r2SCAN predicts that SrAg₂TiF₈ (space group P2/m) has an isochoric heat capacity (50 K) of 84 J/(mol K), an isochoric heat capacity (100 K) of 157 J/(mol K), an isochoric heat capacity (200 K) of 232 J/(mol K), an isochoric heat capacity (298 K) of 262 J/(mol K), an isochoric heat capacity (600 K) of 288 J/(mol K) and an isochoric heat capacity (1000 K) of 295 J/(mol K). PBEsol+DMFT gives CaPdNiP₂ (space group F222) an electronic heat capacity coefficient γ of 5.865 mJ/(mol K²). r2SCAN gives FeNi₉Zn₂ (space group P4/mmm) an energy above hull of 11 meV/atom, a cohesive energy of 4.24 eV/atom, a states at Fermi level of 0.61 per eV per atom, an unenhanced Sommerfeld coefficient of 17.3 mJ/(mol K²) and a density of 9.03 g/cm³. r²SCAN+U gives Sr₁₀FeRu₄O₂₀ (space group I4/m) a vibrational entropy (50 K) of 56 J/(mol K), a vibrational entropy (100 K) of 228 J/(mol K), a vibrational entropy (200 K) of 570 J/(mol K), a vibrational entropy (298 K) of 844 J/(mol K), a vibrational entropy (600 K) of 1393 J/(mol K) and a vibrational entropy (1000 K) of 1824 J/(mol K). r2SCAN gives Sc₈IrAg₂ (space group C2/m) an energy above hull of 12 meV/atom, a cohesive energy of 4.45 eV/atom, a states at Fermi level of 0.44 per eV per atom, an unenhanced Sommerfeld coefficient of 11.6 mJ/(mol K²), a density of 5.39 g/cm³ and a formation energy with spin-orbit coupling of -0.349 eV/atom. PBEsol with spin–orbit coupling gives YPtIn (space group P6̄2m) a superconducting gap of 0.15 meV, a gap spread of 33 %, a London penetration depth of 72 nm, a coherence length of 300 nm, a Sommerfeld coefficient with phonon enhancement of 8.7 mJ/(K² mol of formula units) and a states of both spins at Fermi level of 0.81 per eV per atom. Experiment gives YPtIn (P-62m) a Sommerfeld coefficient of 6.69 mJ/(mol K²) (roughly, on a single crystal). r²SCAN+rVV10 predicts that BiInS₃ (space group Pnma) has a vibrational entropy (50 K) of 26.0 J/(mol K), a vibrational entropy (100 K) of 65.0 J/(mol K), a vibrational entropy (200 K) of 129.0 J/(mol K), a vibrational entropy (298 K) of 173.5 J/(mol K), a vibrational entropy (600 K) of 257.5 J/(mol K) and a vibrational entropy (1000 K) of 320.5 J/(mol K). r2SCAN predicts that Pd₃AuBi₂Sb₆ (space group R3̄) has an energy above hull of 25 meV/atom, a cohesive energy of 3.20 eV/atom, a states at Fermi level of 0.33 per eV per atom, an unenhanced Sommerfeld coefficient of 9.5 mJ/(mol K²), a density of 9.48 g/cm³ and a formation energy with spin-orbit coupling of -0.230 eV/atom. r2SCAN gives Co₂Ni (space group Cmcm) an energy above hull of 15 meV/atom, a cohesive energy of 4.71 eV/atom, a states at Fermi level of 0.67 per eV per atom, an unenhanced Sommerfeld coefficient of 4.77 mJ/(mol K²) and a density of 9.23 g/cm³. PBEsol+DMFT gives TiWCr₂N₂ (space group P4mm) an electronic heat capacity coefficient γ of 8.112 mJ/(mol K²). PBEsol+DMFT gives TiCuAgF8 (space group P3m1) an electronic heat capacity coefficient γ of 40.06 mJ/(mol K²). r2SCAN predicts that Ti6Nb3Zn (space group P21/m) has an energy above hull of 59 meV/atom, a cohesive energy of 4.88 eV/atom, a states at Fermi level of 0.93 per eV per atom, an unenhanced Sommerfeld coefficient of 22.0 mJ/(mol K²) and a density of 6.07 g/cm³.